- Gd<sub>2</sub>MoO<sub>2</sub> (I4/mmm): DFT-PBEsol average volume per atom 19 Å^3/atom
- Ga2AlN2P (Imm2): SCAN+rVV10 average volume per atom 14 Å^3/atom
- Pb<sub>2</sub>AlNbO<sub>6</sub> (Fm-3m), +1.2% uniaxial strain parallel to [110]: hybrid DFT (HSE06) average volume per atom 12 Å^3/atom
- Ca<sub>2</sub>AlVO<sub>6</sub> (Cc): DFT (r2SCAN) average volume per atom 10 Å^3/atom
- Rb<sub>3</sub>NaCe<sub>2</sub>S<sub>6</sub> (C2/m): r2SCAN+rVV10 average volume per atom 28 Å^3/atom
- perovskite YVO<sub>3</sub> (Pnma): r2SCAN+U average volume per atom 11 Å^3/atom [experimental value: volume = 11.14 Å³/atom (diffraction)]
- Au2AgZn (P4/mmm), at 6 GPa: HISS average volume per atom 16 Å^3/atom
- Sr<sub>3</sub>RhRu<sub>2</sub>O<sub>9</sub> (P-3m1): DFT (r2SCAN) average volume per atom 12 Å^3/atom
- CuVO2 (C2/m): r2SCAN+U average volume per atom 11 Å^3/atom
- La<sub>4</sub>Ni<sub>2</sub>C<sub>5</sub> (Pmm2): DFT (r2SCAN) average volume per atom 17 Å^3/atom
- Y<sub>6</sub>In<sub>2</sub>GaP<sub>3</sub> (C2/m), +1% (010) biaxial strain: DFT (r2SCAN) average volume per atom 26 Å^3/atom
- NaSr<sub>2</sub>Ga<sub>7</sub> (C222): DFT (r2SCAN) average volume per atom 22 Å^3/atom
- LaSc<sub>3</sub>GaN<sub>5</sub> (R3m): DFT (r2SCAN) average volume per atom 12 Å^3/atom
- Zr<sub>2</sub>AlC MAX phase (P6<sub>3</sub>/mmc): r2SCAN+SOC average volume per atom 17 Å^3/atom
- TmMn6Ge6 (P6/mmm): DFT (r2SCAN) average volume per atom 14 Å^3/atom [experimental value: volume = 14.72 Å³/atom (diffraction)]
- K2TlGaF6 (R-3): DFT (r2SCAN) average volume per atom 17 Å^3/atom